Computed values

[HSE06 hybrid DFT] Na2LiCoH6 [No. 225]: volume = 9 Å³ per atom
[r2SCAN meta-GGA] Pb9Cu4Se9S2 [No. 12]: volume = 26 Å³ per atom
[PET-MAD-S 1.6 (machine-learned potential)] PtGaGe [F-43m]: volume = 18 Å³ per atom
[r2SCAN+D3(BJ)] HfTaS2Se2 [No. 12], (100)-plane biaxial strain: -2.25%: volume = 21 Å³ per atom
[PBEsol+D3(BJ)] SrBiO3 [No. 148]: volume = 16 Å³ per atom; vs expt.: SrBiO3 (P21/c): volume = 15.38 Å³/atom (diffraction)
[r2SCAN meta-GGA] ZnAl2GeN4 [Pmn21]: volume = 11 Å³ per atom
[PET-OMAD-S+D3(BJ) (machine-learned potential)] YLuO3 [No. 62]: volume = 13 Å³ per atom
[r2SCAN+rVV10] CuSb2F12 [No. 2]: volume = 13 Å³ per atom